NiSi in Pmmn by DFT-r2SCAN → V/N 11.3 A^3/atom; vs expt.: NiSi (Pnma): volume 12.09 Å³/atom (diffraction)
FeCoNi₃ in Cm by DFT-HSE06 (remark: doubtful: the cell isn't fully relaxed) → V/N 12.0 A^3/atom